DFT results

Compound & Symmetry & Case & measured & Theory & Remark & Result \\
\hline
ZnSeO3 & C2/m & - & - & HSE06 hybrid DFT & - & computed minimum vertical gap between the valence and conduction bands 4.82 eV; bandgap calculated with spin–orbit coupling (SOC) 4.48 eV \\
ZnCN$_{2}$ (zinc cyanamide) & I$\bar{4}$2d & - & - & DFT (PBEsol) & - & softest optical mode frequency at q = 0 (negative if unstable) 56.09 1/cm; mean κ$_{lat}$ (T = 300 K) 6.243 W/m-K; phonon thermal conductivity κ$_{ph}$ in the plane normal to c at 300 K 5.995 W/m-K; lattice contribution to the c-axis thermal conductivity at 300 K 6.741 W/m-K; average lattice thermal conductivity of the isotopically pure crystal at 300 K 6.333 W/m-K \\
Sb3As & R-3m & - & - & r²SCAN+rVV10 & - & mean atomic volume 26 A^3/atom \\
Co$_{2}$Ga$_{3}$Mn & P4/mmm & double counting: fixed, kelvin: 600 & - & r²SCAN+DMFT at 600 K with a fixed double counting & - & share of the density of states projected onto magnetic ions at the poorer gap edge in dynamical mean-field theory (0 if there is no gap or a wide band sets it) 0.00 % \\
HfIn$_{6}$Sc & P4/mmm & - & - & r2SCAN meta-GGA & - & worst-axis ρ$_{0λ}$ 16.7 ×10⁻¹⁶ Ω m² \\
Br$_{6}$Cs$_{2}$DyNa & Fm$\bar{3}$m & - & - & r²SCAN+rVV10 & - & electron DOS effective mass 3.7 mₑ; effective density of states in the conduction band at 300 K 1.8e+20 cm^-3; spacing of the two lowest CBs 0.00 eV; hole mass 1.8 mₑ; hole DOS effective mass 7.0 mₑ; hole effective density of states (Nv) at 300 K 4.6e+20 cm^-3 \\
Co$_{4}$NiPd & P3m1 & lattice fixed to that of PtCo$_{4}$Pd & - & DFT-LDA & - & net spin moment 1.3 μB per atom \\
Ge$_{4}$IrNi$_{15}$ & P4/mmm & - & - & r2SCAN meta-GGA & - & Ge 4p orbital occupancy per atom 3.1; mean energy of the filled germanium 4p states measured from the Fermi level -4.99 eV \\
AsIn$_{4}$P$_{3}$ & P$\bar{4}$3m & O$_{P}$ & - & r²SCAN+rVV10 with HSE06 band edges & - & zero-phonon energy for hole capture at a centre of charge 0 0.97 eV; E$_{rel}$ (h⁺ capture at q = 0) 0.14 eV; average phonon energy ⟨ħω⟩ for hole trapping at a defect of charge 0 26 meV; lower-bound Huang-Rhys factor for capture of a hole by the defect with charge 0 5.5; classical activation barrier to radiationless hole capture at a centre of charge 0 1.19 eV; peak photon energy emitted if hole capture by the 0 charge state is radiative 0.83 eV \\
PuGe3 & Pm-3m & - & - & r2SCAN meta-GGA & - & reflectance at 450 nm 64 %; reflectance at 550 nm 69 %; reflectance at 633 nm 70 %; reflectance at 650 nm 69 % \\
I4/mmm In(110) on Cmc21 Mg2PN3(100) & - & - & - & r²SCAN+rVV10 & - & closest atomic contact across the interface 2.28 angstrom; dipole-induced potential shift at the interface 1.74 eV \\
LaNiSi & I4$_{1}$md & - & band gap = 0 eV (a metal, no gap) & HSE06 hybrid DFT & - & computed energy gap 0.0 eV \\
Pd2Cd5Ag & Cmmm & - & - & DFT (PBEsol) & - & mean atomic volume 18 A^3/atom \\
monoclinic hafnium oxide & P2$_{1}$/c & Nb$_{Hf}$–N$_{O}$ complex & - & HSE06 hybrid DFT & shallow levels aren't counted & minimum stable defect charge q -2 e \\
C12H17Cl2N2O3Re & P1 & - & - & HSE06 hybrid DFT & - & computed energy gap 2.6 eV \\
Ca$_{2}$CdP$_{2}$ & Cmc2$_{1}$ & - & - & r2SCAN meta-GGA & - & E$_{form}$ -1.1 eV atom⁻¹ \\
FeRhAl2 & P4/mmm & on the lattice of FeCoAl2 & - & SCAN+rVV10 & - & computed energy gap 0.0 eV \\
HfPb2GeO8 & Cmm2 & - & - & DFT (PBEsol) & - & softest optical mode frequency at q = 0 (negative if unstable) 63.93 1/cm \\
C$_{20}$H$_{18}$N$_{4}$NiO$_{6}$ & P$\bar{1}$ & - & - & HSE06 hybrid DFT & - & computed minimum vertical gap between the valence and conduction bands 4.43 eV \\
AgBaF$_{6}$Ir & P312 & 193Ir Mössbauer spectrum & - & r2SCAN meta-GGA & - & Ir isomer shift relative to Ir metal -3.16 mm/s \\
Li3TbY2S6 & C2/m & - & - & HSE06 hybrid DFT & 4f levels left out & computed energy gap 2.9 eV \\
Li3Ni3FeO8 & P-1 & - & - & r²SCAN+U & - & Ni 3d orbital occupancy per atom 8.0; nickel 3d band centre (filled states only, valence band top at zero) -4.05 eV; Fe 3d orbital occupancy per atom 5.6; iron 3d band centre (filled states only, valence band top at zero) -6.13 eV; O 2p orbital occupancy per atom 5.1; oxygen 2p band centre (filled states only, valence band top at zero) -3.54 eV \\
LaS(100) (Fm$\bar{3}$m)/Co(111) (Fm$\bar{3}$m) interface & - & - & - & r²SCAN+rVV10 & - & separation work 2.06 J/m²; closest atomic contact across the interface 2.59 angstrom; contact potential difference Φ(LaS) − Φ(Co) -3.16 eV \\
half-Heusler GaLiSi(1 1 0) slab & - & 16.4 Å thick film & - & HSE06 hybrid DFT & - & work function Φ 4.1 eV \\
CrRh$_{5}$ & P4/mmm & - & - & MS-B86bl & - & mean atomic volume 13 A^3/atom \\
PtS$_{8}$Ti$_{3}$ & R$\bar{3}$m & - & - & HSE06 hybrid DFT & - & computed minimum vertical gap between the valence and conduction bands 0.79 eV; bandgap calculated with spin–orbit coupling (SOC) 0.73 eV; computed lowest direct bandgap including spin-orbit interaction 0.73 eV \\
CrMo$_{2}$V$_{2}$ & I4mm & - & - & MACE-MPA-0 (machine-learned potential) & - & mean atomic volume 14 A^3/atom \\
Br$_{6}$CsLiTe & P312 & - & - & r2SCAN meta-GGA & - & effective mass of electrons 2.09 mₑ \\
Co$_{3}$Mn$_{3}$O$_{16}$Sb$_{2}$ & P1 & - & - & HSE06 hybrid DFT & - & maximum absolute site-projected moment within Mn spheres 2.64 μ_B; maximum absolute site-projected moment within Co spheres 1.03 μ_B \\
C16H11ClO & P1 & +0.75% uniaxial strain along [010] & unstrained C16H11ClO (P1): volume = 10.22 Å³/atom (100 K, diffraction) & r²SCAN+D3(BJ) & - & mean atomic volume 10 A^3/atom \\
Ni$_{3}$Rb$_{2}$Se$_{4}$ & Fddd & - & - & HSE06 hybrid DFT & - & computed energy gap 1.8 eV \\
L12 In$_{3}$U(1 0 0) slab & - & 2 In termination above UIn & - & r2SCAN meta-GGA & - & work function Φ 4.1 eV \\